{"compound": "TaVN₂", "space_group": "Pmm2", "method": "PBEsol", "lowest optical-branch frequency at the BZ center (negative for an imaginary mode) [cm⁻¹]": 244.4}
{"compound": "TiAl2Ge", "space_group": "I4/mmm", "method": "r2SCAN", "ρ_calc [g/cm^3]": 4.67, "formation energy with respect to competing phases [meV/atom]": 25, "atomization energy per atom [eV/atom]": 4.32, "density of states at the Fermi level [per eV per atom]": 0.44}
{"compound": "Ba2SrSn3O9", "space_group": "P-3m1", "method": "r2SCAN", "computed band gap [eV]": 1.28}
{"compound": "MnO₂", "space_group": "Fd3̄m", "system": "u: 9.0, double counting: following, kelvin: 600", "method": "PBEsol+DMFT at 600 K with U = 9 eV", "spectral weight on magnetic ions normalised to the total at the poorer edge of the DMFT energy gap, assigned 0 if there is no gap or a broad band sets it [%]": 58}
{"compound": "NbFeSi", "space_group": "Pnma", "method": "PBEsol", "ρ_calc [g/cm^3]": 7.44, "density of states at the Fermi level [per eV per atom]": 0.84}
{"compound": "BaHgSe₂", "space_group": "Pa3̄", "method": "HSE06", "computed minimum direct energy gap [eV]": 3.21, "measured": "BaHgSe2 (Pmc21): band gap = 1.56 eV (optical diffuse reflectance spectroscopy)"}
{"compound": "Sc4Pt6Ga7", "space_group": "Im-3m", "method": "r2SCAN", "ρ_calc [g/cm^3]": 10.71, "atomization energy per atom [eV/atom]": 4.94, "density of states at the Fermi level [per eV per atom]": 0.718}
{"compound": "ZrS2", "space_group": "P63mc", "method": "r2SCAN+D4", "energy barrier for interlayer sliding [meV/Å²]": 0.83, "interlayer sliding barrier (at the harder gap if there are two) [meV/Å²]": 0.83}
{"compound": "Ti₃GaB₂", "space_group": "R3m", "method": "r2SCAN", "volume [Å3/atom]": 12.9}
{"compound": "demicheleite-(Cl) (BiSCl)", "space_group": "Pnma", "method": "r2SCAN+rVV10", "lowest zone-center optical phonon frequency [cm⁻¹]": 27, "highest zone-centre phonon wavenumber with the longitudinal-optical (LO) correction [cm⁻¹]": 310, "mean polar phonon frequency [cm⁻¹]": 73}
{"compound": "NbRuRhCu", "space_group": "P4mm", "method": "r2SCAN", "density of electronic states g(E) within roughly 0.2 eV on either side of the Fermi level [states/eV per atom]": 0.394, "average Fermi velocity [10⁵ m/s]": 4.434, "isotropically averaged Drude plasma energy [eV]": 4.121, "Drude ħω_p (ab-plane component) [eV]": 4.407, "c-axis unscreened plasma energy [eV]": 3.479, "direction-averaged ρλ [10⁻¹⁶ Ω m²]": 14.79}
{"compound": "AlB2-type YB₂", "method": "PET-OMat-S (machine-learned potential)", "Hill shear modulus [GPa]": 147.3, "Hill-averaged Young's modulus [GPa]": 332.8, "C11 [GPa]": 333.2, "C12 [GPa]": 36.01, "C13 [GPa]": 73.59, "C33 [GPa]": 315.4}
{"compound": "Mg₂V₃O₆", "space_group": "C2/m", "method": "r2SCAN+rVV10", "ρ_calc [g/cm^3]": 4.59, "formation energy with respect to competing phases [meV/atom]": 36, "atomization energy per atom [eV/atom]": 5.95}
{"compound": "SrCu₂O₃", "space_group": "Cmmm", "method": "rev-vdW-DF2", "net magnetic moment μ [μB per atom]": 0.00}
{"compound": "K2Mn2(SeO3)3", "space_group": "R3m", "method": "r2SCAN+U", "ρ_calc [g/cm^3]": 3.86, "formation energy with respect to competing phases [meV/atom]": -2}
{"compound": "LuTiSbO6", "space_group": "P312", "method": "r2SCAN", "r2SCAN electronic dielectric constant": 4.42}
{"compound": "C₂ON₂", "space_group": "Cmcm", "method": "r2SCAN+rVV10", "formation energy per atom [eV/atom]": 0.03}
{"compound": "cryolite-type Na₃YF₆", "method": "r2SCAN", "ρ_calc [g/cm^3]": 3.22, "formation energy with respect to competing phases [meV/atom]": 63, "atomization energy per atom [eV/atom]": 4.79}
{"compound": "PdSnF₈", "space_group": "I4/mmm", "method": "r2SCAN+rVV10", "ρ_calc [g/cm^3]": 3.06, "formation energy with respect to competing phases [meV/atom]": 176, "atomization energy per atom [eV/atom]": 3.36}
{"compound": "Zn₂SSe", "space_group": "P3m1", "method": "PBEsol", "cell length a [angstrom]": 3.875, "c-axis lattice parameter [angstrom]": 6.371, "ρ_calc [g/cm^3]": 4.847, "mean NN distance [angstrom]": 2.348, "minimum first-shell distance around Se [angstrom]": 2.409, "largest Se–ligand distance in the first coordination shell [angstrom]": 2.443}
{"compound": "LaI₂", "space_group": "Fm3̄m", "method": "PBEsol", "volume [Å3/atom]": 37.8, "measured": "LaI2 (I4/mmm): volume = 35.81 Å³/atom (diffraction)"}
{"compound": "TlAg₂AsS₄", "space_group": "I222", "method": "r2SCAN+rVV10", "net magnetic moment μ [μB per atom]": 0.00}
{"compound": "CaLa₂Se₄", "space_group": "I4̄2d", "method": "r2SCAN", "r2SCAN electronic dielectric constant": 7.66}
{"compound": "NiCr₂Se₂S₂", "space_group": "C2/m", "method": "r2SCAN+rVV10", "largest site-resolved magnetic moment [Bohr magnetons]": 2.78, "J_s [T]": 0.00, "energy gain of the FM state over the most stable alternative spin configuration [meV per magnetic atom]": -57}
{"compound": "B31 NiSi", "system": "(001) plane strained biaxially by -2%", "method": "PBE", "cell length a [angstrom]": 5.042, "b [angstrom]": 3.322, "c-axis lattice parameter [angstrom]": 5.727, "ρ_calc [g/cm^3]": 6.009, "mean NN distance [angstrom]": 2.273, "minimum first-shell distance around Ni [angstrom]": 2.273, "measured": "NiSi (orthorhombic Pnma): a = 5.186, b = 3.331 Å (Pnma setting, powder XRD, on the paper's own axes); unstrained NiSi (Pnma): density = 5.92 g/cm³"}
{"compound": "hexagonal Sb2Te", "space_group": "P-3m1", "method": "r2SCAN+rVV10", "net magnetic moment μ [μB per atom]": 0.00}
{"compound": "chalcopyrite AgAlSe₂", "method": "r2SCAN", "ρ_calc [g/cm^3]": 4.94, "formation energy with respect to competing phases [meV/atom]": -49, "atomization energy per atom [eV/atom]": 3.62, "measured": "density = 5.07 g/cm³ (chalcopyrite, X-ray)"}
{"compound": "CdHgZn2Se2Te2", "space_group": "Pmm2", "system": "1 + 1 superlattice", "method": "PET-OMat-S+D3(BJ) (machine-learned potential)", "Hill shear modulus [GPa]": 17.17, "Hill-averaged Young's modulus [GPa]": 46.06}
{"compound": "BiSbTe₃", "space_group": "R3m", "system": "2D sheet, thickness of 2 layers", "method": "LDA", "energy of cleavage [J m⁻²]": 0.31}
{"compound": "Ba₂FeNbO₆", "space_group": "Cmmm", "method": "r2SCAN+U", "largest site-resolved magnetic moment [Bohr magnetons]": 3.92, "J_s [T]": 0.00, "energy gain of the FM state over the most stable alternative spin configuration [meV per magnetic atom]": -167}
{"compound": "LiMn₂AsO₆", "space_group": "R3", "method": "r2SCAN", "largest site-resolved magnetic moment [Bohr magnetons]": 4.02, "J_s [T]": 0.24, "energy gain of the FM state over the most stable alternative spin configuration [meV per magnetic atom]": -67}
{"compound": "Tl2SbAsO6", "space_group": "P-31c", "method": "HSE06", "computed band gap [eV]": 3.55}